Simulation summary

r2SCAN+rVV10 run on Sb2Te2S (Pm) finished: computed E_gap = 0.71 eV
GGA-PBE run on cobalt gallium tin sulfide Co3GaSnS2 (R3m) finished: magnetic moment = 0.00 μB/atom
r²SCAN run on LiNbO3-type MgSnO3 finished: magnetic moment = 0.00 μB/atom
r²SCAN run on Au (Fm-3m), -1% biaxial strain in the (001) plane finished: DOS near EF (about ±0.2 eV) = 0.269 states/eV per atom, average vF = 14.29 10⁵ m/s, free-carrier plasma energy averaged over all directions = 9.154 eV, ħω_p,ab = 9.149 eV, ħω_p,c = 9.164 eV, bulk resistivity × MFP, directional mean = 8.490 10⁻¹⁶ Ω m²; vs expt.: unstrained Au (Fm-3m): plasma energy = 9 eV, plasma energy = 9.03 eV (Drude fit by eye to infrared optical constants), plasma energy = 8.6 eV (Drude model)
GGA-PBE run on molybdenum zirconium selenide MoZrSe4 (P-6m2), -1% biaxial strain in the (0001) plane finished: computed E_gap = 0.00 eV
GGA-PBE run on cesium lanthanum copper selenide CsLa2CuSe4 (Cmcm) finished: computed E_gap = 1.06 eV
r²SCAN run on zirconium nitride ZrN (P63/mmc) finished: bulk resistivity at room temperature = 18.2 μΩ·cm; vs expt.: ZrN (NaCl type, Fm-3m): resistivity = 13.6 μΩ cm (298 K)
HSE run on magnesium cadmium platinum oxide MgCdPt2O6 (R3) finished: computed E_gap = 3.32 eV
optB88-vdW run on titanium tungsten molybdenum carbide TiWMoC2 (R3m) (remark: doubtful: it includes the strain energy of another functional's geometry) finished: formation energy per atom = -0.28 eV/atom
r²SCAN run on AlB2-type ThAl2 finished: calculated density = 6.75 g/cm3, crystal binding energy relative to isolated atoms = 4.88 eV/atom, total DOS at the Fermi energy = 0.15 per eV per atom; vs expt.: density = 6.84 g/cm³ (AlB2 type, powder, experimental density)
r²SCAN run on zirconium copper silicide Zr3Cu4Si4 (Immm) finished: mean atomic volume = 14.8 Å³ per atom
GGA-PBE run on Ba2Pt intermetallic (P63/mmc) finished: formation energy per atom = -0.40 eV/atom